Simulation summary

With DFT (r2SCAN), we obtain for tetragonal ScRh2B2C [I4/mmm, tetragonal] a magnetic moment of 0.00 μB per atom. Calculations on A15 V3Si with DFT (PBEsol) yield a volume of 12.6 Å³ per atom. When it is measured, the volume is 13.30 Å³/atom (diffraction). With r2SCAN+U, we obtain for monoclinic Na3VF6 a density of 3.15 g/cm³ and an energy above competing phases of -17 meV/atom. Measurements on it find a density of 3.09 g/cm³ (cryolite, powder). Calculations on monoclinic Cd2Ti3O8 [C2/m, monoclinic] with DFT (r2SCAN) yield a computed band gap of 2.95 eV. With DFT (r2SCAN), we obtain for YMn3Co2 [Cmmm] a density of 6.65 g/cm³, a cohesive energy of 3.93 eV/atom and a states at Fermi level of 0.545 per eV per atom. Calculations on K6Si2O7 [P21/c] with DFT (r2SCAN) yield a magnetic moment of 0.00 μB per atom. With DFT (PBEsol), we obtain for Li2PdO2 [Immm] (-2.25% uniaxial strain along [010]) a longest distance from O to its first shell of neighbours of 2.047 Å and a mean transverse strain of 0.457 %. Calculations on orthorhombic HfFeP [Pnma, orthorhombic] with DFT (PBE) yield a shear modulus of 125.6 GPa and a Young's modulus of 315 GPa. Calculations on CrB-type ScSi [Cmcm] with PET-OMAD-S (machine-learned potential) yield a formation energy of -0.91 eV per atom. With DFT (PBEsol), we obtain for zinc-blende AlAs [F-43m] (+3% uniaxial strain along [001]) a volume of 23.1 Å³ per atom. Measurements on unstrained AlAs (F-43m) find a volume of 22.67 Å³/atom (diffraction). With r2SCAN+rVV10, we obtain for elpasolite Cs2NaLuF6 a formation energy of -3.64 eV per atom. Calculations on hexagonal ordered PdSe0.5Te0.5 [P-6m2, hexagonal] (biaxial ε∥ = +1%, (11-20) plane) with DFT (PBE) yield a lattice constant a of 4.076 Å, a lattice constant c of 5.782 Å, a density of 8.479 g/cm³, a mean distance to the nearest neighbour of 2.730 Å, a shortest distance from Pd to its first shell of neighbours of 2.722 Å and a longest distance from Pd to its first shell of neighbours of 2.939 Å.